Calculated properties

PBEsol, harmonic run on Pd2HgIn in #123 finished: PBEsol first phonon gap edge ratio (upper/lower, 1 if gapless) = 1, PBEsol zero-point energy = 19.4 meV atom⁻¹, S_vib (298 K, PBEsol) = 180.0 J/(mol K), PBEsol harmonic phonon heat capacity C_V at 298 K = 97.2 J/(mol K)
DFT (PBEsol) run on InN (indium mononitride), at 1.5 GPa finished: wavenumber of the lowest-lying optical phonon at the Brillouin zone centre (negative if imaginary) = 82.81 cm^-1, α_V/3 (300 K) = 3.440 10⁻⁶/K, CTE perpendicular to c at room temperature = 3.528 10⁻⁶/K, linear thermal expansion coefficient parallel to the c axis at room temperature = 3.265 10⁻⁶/K, heat-capacity-weighted average of the mode Grüneisen parameters at room temperature = 0.693, heat capacity at room temperature under constant pressure = 39.06 J/(mol K); vs experiment: InN (P63mc) at ambient pressure: linear thermal expansion coefficient = 3.8 10⁻⁶/K (in the basal plane, 295 K), linear thermal expansion coefficient = 2.9 10⁻⁶/K (along c), heat capacity = 38.64 J/(mol K) (297 K, differential scanning calorimetry); InN (wurtzite, P63mc) at ambient pressure: linear thermal expansion coefficient = 3.8 10⁻⁶/K (298 K)
DFT (PBE) run on InTe (indium(II) telluride) in #225 finished: α_V/3 (300 K) = 24.76 10⁻⁶/K, heat-capacity-weighted average of the mode Grüneisen parameters at room temperature = 2.252, heat capacity at room temperature under constant pressure = 52.46 J/(mol K), third-law entropy at 298.15 K = 104.26 J/(mol K); vs experiment: InTe (I4/mcm): heat capacity = 50.68 J/(mol K) (298.15 K, adiabatic calorimetry), standard entropy = 105.7 J/(mol K) (298 K)
a learned potential, harmonic, at constant volume, on a structure that the potential relaxed and DFT didn't run on RbVTeO6 in #5 finished: constant-volume heat capacity C_V at 298 K (MLIP, harmonic approximation) = 165.6 J/(mol K)
PET-OMAD, quasi-harmonic to first order, at constant pressure, on a structure that the potential relaxed and DFT didn't run on In3SbTe2 (indium antimony telluride) in #164 finished: heat capacity at constant pressure at 300 K by a learned potential = 154.8 J/(mol K)
PBEsol, harmonic, at constant volume run on IrZn2 in #63, element: Zn finished: PBEsol harmonic phonon heat capacity C_V at 298 K = 71.1 J/(mol K)
DFT (PBEsol) run on OsO2 (osmium(IV) oxide) in #136 finished: wavenumber of the lowest-lying optical phonon at the Brillouin zone centre (negative if imaginary) = 153.3 cm^-1, α_V/3 (300 K) = 2.355 10⁻⁶/K, heat-capacity-weighted average of the mode Grüneisen parameters at room temperature = 0.759, heat capacity at room temperature under constant pressure = 54.63 J/(mol K), third-law entropy at 298.15 K = 52.17 J/(mol K); vs experiment: linear thermal expansion coefficient = 2.1 10⁻⁶/K (rutile, in the basal plane, 298 K), heat capacity = 57.09 J/(mol K) (tetragonal, 298 K), standard entropy = 51.88 J/(mol K) (tetragonal, 298 K)
a learned potential, quasi-harmonic to first order, at constant pressure, on a structure that the potential relaxed and DFT didn't run on NaLa3O4 in #221 finished: heat capacity at constant pressure at 300 K by a learned potential = 179.2 J/(mol K)
PET-OMAD-S (machine-learned potential) run on lonsdaleite (C) in P63/mmc finished: third-law entropy at 298.15 K = 2.586 J/(mol K); vs experiment: C (graphite, P63/mmc): standard entropy = 5.74 J/(mol K) (298 K)
PBEsol, quasi-harmonic to first order, at constant pressure run on YRh2Ge2 in #139 finished: constant-pressure heat capacity at room temperature calculated with PBEsol = 120.5 J/(mol K)
PET-OMAD-S (machine-learned potential) run on TaMo2 in #69 finished: wavenumber of the lowest-lying optical phonon at the Brillouin zone centre (negative if imaginary) = 125.8 cm^-1, α_V/3 (300 K) = 5.296 10⁻⁶/K, heat-capacity-weighted average of the mode Grüneisen parameters at room temperature = 1.520, heat capacity at room temperature under constant pressure = 70.95 J/(mol K), third-law entropy at 298.15 K = 93.87 J/(mol K)
DFT (PBEsol) run on SrGa2 in P6/mmm finished: wavenumber of the lowest-lying optical phonon at the Brillouin zone centre (negative if imaginary) = 76.11 cm^-1, α_V/3 (300 K) = 15.43 10⁻⁶/K, CTE perpendicular to c at room temperature = 13.86 10⁻⁶/K, linear thermal expansion coefficient parallel to the c axis at room temperature = 18.56 10⁻⁶/K, heat-capacity-weighted average of the mode Grüneisen parameters at room temperature = 1.289, heat capacity at room temperature under constant pressure = 74.64 J/(mol K)
DFT (PBEsol) run on TiTaCN in #123 finished: wavenumber of the lowest-lying optical phonon at the Brillouin zone centre (negative if imaginary) = 215.3 cm^-1, α_V/3 (300 K) = 5.946 10⁻⁶/K, CTE perpendicular to c at room temperature = 5.954 10⁻⁶/K, linear thermal expansion coefficient parallel to the c axis at room temperature = 5.931 10⁻⁶/K, heat-capacity-weighted average of the mode Grüneisen parameters at room temperature = 1.891, heat capacity at room temperature under constant pressure = 75.24 J/(mol K)
DFT (PBEsol) run on AlB2-type lutetium diboride (LuB2) in #191 finished: third-law entropy at 298.15 K = 50.37 J/(mol K)
a learned potential, harmonic, at constant volume, on a structure that the potential relaxed and DFT didn't run on K2Se3 (dipotassium triselenide) in #18 finished: constant-volume heat capacity C_V at 298 K (MLIP, harmonic approximation) = 120.5 J/(mol K)
PET-OMAD-S (machine-learned potential) run on LaRu2Si2 in #69 finished: α_V/3 (300 K) = 6.894 10⁻⁶/K, heat-capacity-weighted average of the mode Grüneisen parameters at room temperature = 1.195, heat capacity at room temperature under constant pressure = 112.35 J/(mol K), third-law entropy at 298.15 K = 141.20 J/(mol K)
PBEsol, quasi-harmonic to first order, at constant pressure run on Sc2Pt5Be2Al in #127 finished: constant-pressure heat capacity at room temperature calculated with PBEsol = 227 J/(mol K)
PBEsol, harmonic run on RbDy2CuSe4 in #63 finished: S_vib (298 K, PBEsol) = 332.0 J/(mol K), lowest cell-doubling zone-boundary phonon frequency from PBEsol (imaginary frequencies given as negative) = 19 cm^-1, PBEsol wavenumber of the highest mode at q = 0 with no LO-TO correction = 208 cm^-1, mean vibrational frequency calculated with the PBEsol functional = 120 cm^-1, PBEsol zero-point energy = 22.4 meV atom⁻¹, PBEsol first phonon gap edge ratio (upper/lower, 1 if gapless) = 1
DFT (PBEsol) run on KLiTe in #129 finished: wavenumber of the lowest-lying optical phonon at the Brillouin zone centre (negative if imaginary) = 68.48 cm^-1, α_V/3 (300 K) = 29.01 10⁻⁶/K, CTE perpendicular to c at room temperature = 29.48 10⁻⁶/K, linear thermal expansion coefficient parallel to the c axis at room temperature = 28.09 10⁻⁶/K, heat-capacity-weighted average of the mode Grüneisen parameters at room temperature = 1.385, heat capacity at room temperature under constant pressure = 72.87 J/(mol K)
DFT (PBEsol) run on TlBiTe2 (thallium bismuth ditelluride) in #166 finished: wavenumber of the lowest-lying optical phonon at the Brillouin zone centre (negative if imaginary) = 49.13 cm^-1, α_V/3 (300 K) = 19.32 10⁻⁶/K, heat-capacity-weighted average of the mode Grüneisen parameters at room temperature = 1.653, heat capacity at room temperature under constant pressure = 101.52 J/(mol K), third-law entropy at 298.15 K = 218.36 J/(mol K)
PET-OMAD-S (machine-learned potential) run on rock-salt scandium monoarsenide (ScAs) in #225 finished: α_V/3 (300 K) = 11.28 10⁻⁶/K, heat-capacity-weighted average of the mode Grüneisen parameters at room temperature = 1.547, heat capacity at room temperature under constant pressure = 47.22 J/(mol K), third-law entropy at 298.15 K = 60.12 J/(mol K)
PET-OMAD-S (machine-learned potential) run on LuPd2Si2 in #139 finished: wavenumber of the lowest-lying optical phonon at the Brillouin zone centre (negative if imaginary) = 93.02 cm^-1, α_V/3 (300 K) = 13.27 10⁻⁶/K, heat-capacity-weighted average of the mode Grüneisen parameters at room temperature = 2.243, heat capacity at room temperature under constant pressure = 117.35 J/(mol K), third-law entropy at 298.15 K = 168.45 J/(mol K)
harmonic phonons (r2SCAN+U, with PBE+U's Born charges) run on NiF3 (nickel(III) fluoride) in #148 finished: vibrational entropy at 298 K (r2SCAN+U) = 78.0 J/(mol K), wavenumber of the softest cell-doubling mode from r²SCAN+U (negative when imaginary) = 100 cm^-1, first phononic bandgap edge ratio f_upper/f_lower from r2SCAN+U (1 when there is no gap) = 1.22, highest Γ-point phonon frequency without LO-TO splitting (r2SCAN+U) = 621 cm^-1, r2SCAN+U most negative phonon frequency (0 if no imaginary modes) = 0 cm^-1, minimum Γ-point optical phonon frequency using r2SCAN with a Hubbard U correction (imaginary modes negative) = 168 cm^-1
PBEsol, quasi-harmonic to first order, at constant pressure, with the electrons' part, if any run on Li3RhHg4 in #229 finished: constant-pressure heat capacity at room temperature calculated with PBEsol = 194.4 J/(mol K)
a learned potential, harmonic, on a structure that the potential relaxed and DFT didn't run on NaAlF4 (sodium aluminum tetrafluoride) in #88 finished: upper-to-lower edge frequency ratio of the lowest phonon band gap (machine-learning potential, 1 if no gap) = 1.19, zero-point vibrational energy (ZPVE) from a machine-learning interatomic potential = 62.5 meV atom⁻¹, S_vib (298 K, MLIP) = 121.2 J/(mol K)
self-consistent phonons (a learned potential corrected by PBEsol, on DFT's structure as the potential relaxed it when warm) run on CsRbK2(O2)2 in #164, temperature: 300 finished: F_vib(300 K) from SCPH with a PBEsol-corrected MLIP = -21.9 meV atom⁻¹, S_vib(300 K) from SCPH with a PBEsol-corrected MLIP = 280.8 J/(mol K), T_min for dynamical stability (SCPH, PBEsol-corrected MLIP) = 0.0 K
DFT (PBEsol) run on rock-salt KBr in Fm-3m finished: α_V/3 (300 K) = 39.54 10⁻⁶/K, heat-capacity-weighted average of the mode Grüneisen parameters at room temperature = 1.595, heat capacity at room temperature under constant pressure = 51.84 J/(mol K), third-law entropy at 298.15 K = 96.26 J/(mol K); vs experiment: linear thermal expansion coefficient = 39 10⁻⁶/K (rocksalt, 293 K), Grüneisen parameter = 1.49 (high-temperature limit, thermal expansion data), heat capacity = 52.3 J/(mol K) (298 K), standard entropy = 95.94 J/(mol K) (single crystal, 298.15 K, adiabatic calorimetry)
DFT (PBEsol) run on La4BiSb3 in Pm-3m finished: α_V/3 (300 K) = 10.32 10⁻⁶/K, heat-capacity-weighted average of the mode Grüneisen parameters at room temperature = 1.463, heat capacity at room temperature under constant pressure = 197.92 J/(mol K), third-law entropy at 298.15 K = 352.96 J/(mol K)
self-consistent phonons (a learned potential corrected by PBEsol, on DFT's structure as the potential relaxed it when warm) run on AcCl3 in P63/m, temperature: 300 finished: S_vib(300 K) from SCPH with a PBEsol-corrected MLIP = 146.8 J/(mol K), T_min for dynamical stability (SCPH, PBEsol-corrected MLIP) = 0.0 K
a learned potential, harmonic, at constant volume, on a structure that the potential relaxed and DFT didn't run on Li3Ca4IrN4 in #47 finished: constant-volume heat capacity C_V at 298 K (MLIP, harmonic approximation) = 239 J/(mol K)
DFT (PBEsol) run on W (wolfram) finished: α_V/3 (300 K) = 4.388 10⁻⁶/K, heat-capacity-weighted average of the mode Grüneisen parameters at room temperature = 1.691, heat capacity at room temperature under constant pressure = 24.18 J/(mol K), third-law entropy at 298.15 K = 33.02 J/(mol K); vs experiment: linear thermal expansion coefficient = 4.5 10⁻⁶/K (bcc, wire), Grüneisen parameter = 1.62 (bcc, 298 K, from expansion, compressibility and heat capacity), heat capacity = 24.6 J/(mol K) (bcc, 293 K), standard entropy = 32.6 J/(mol K) (298.15 K, evaluated compilation)
r2SCAN+rVV10, harmonic run on CsAuTe in #51, element: Te finished: upper edge divided by lower edge of the lowest-frequency gap in the r2SCAN phonon spectrum (set to 1 without a gap) = 1.28, zero-point vibrational energy (ZPVE) from the r2SCAN meta-GGA = 13.9 meV atom⁻¹, vibrational contribution to the entropy at 298 K using the r²SCAN functional = 167.1 J/(mol K), tellurium phonon band centre ω_av (r2SCAN) = 100 cm^-1, ⟨F⟩_Te (r²SCAN) = 99 N/m, square root of the one-axis MSD of tellurium atoms at 0 K calculated with the r²SCAN functional = 0.0462 Å